[r²SCAN+rVV10] 1L-ZrS2 on an Au(110) electrode: unrelaxed separation energy per unit area = 0.804 J/m², interface distance d = 2.35 angstrom, contact work function = 5.00 eV
[HSE06] CuF (copper(I) fluoride) (I4/mmm): net spin moment = 0.0 Bohr magnetons per atom
[r²SCAN+U] Ba3CaLa2Cu6O13 (Cm): n(Cu 3d) per atom summed over filled states = 9.2, mean energy of the filled copper 3d states measured from the valence band edge = -3.72 eV, n(O 2p) per atom summed over filled states = 5.1, mean energy of the filled oxygen 2p states measured from the valence band edge = -2.29 eV
[r2SCAN] orthorhombic dicalcium stannide: hydrostatic pressure coefficient of the energy gap = -141 meV/GPa, theoretical band-gap deformation potential dE_g/d ln V = 4.29 eV, theoretical volume deformation potential of the minimum direct band gap = 4.29 eV, modulus of hydrostatic compression = 30.4 GPa
[r²SCAN with HSE06 band edges] K2Si2O5 (potassium disilicate) (Cc), B replacing Si, on the 4a site, fractional coordinates 0.34, 0.48, 0.64: emission bandwidth at room temperature for electron capture by a center of charge 0 = 0.92 eV
[r2SCAN] zircon-type ScVO4 (I41/amd): theoretical minimum direct energy gap = 3.02 eV [measured: optical gap = 3.49 eV (77 K, lowest band of the luminescence excitation spectrum)]
[r²SCAN+rVV10] barium samarium indium selenide Ba2SmInSe5 (Cmc21): indium electric field gradient (Vzz) = 9.82 ×10²¹ V/m², indium electric field gradient (EFG) asymmetry parameter = 0.85, modulus of the indium nuclear quadrupole coupling e²Qq/h = 183 MHz, highest nuclear quadrupole resonance frequency of indium = 28.7 MHz
[r2SCAN] CoRuIr3 intermetallic (C2/m), 99Ru Mössbauer parameters: ruthenium isomer shift referenced to metallic ruthenium = -0.13 mm/s, electric quadrupole interaction parameter eQV_zz for ruthenium = 0.07 mm/s, ruthenium electric field gradient (Vzz) = 0.85 ×10²¹ V/m², ruthenium electric field gradient (EFG) asymmetry parameter = 0.54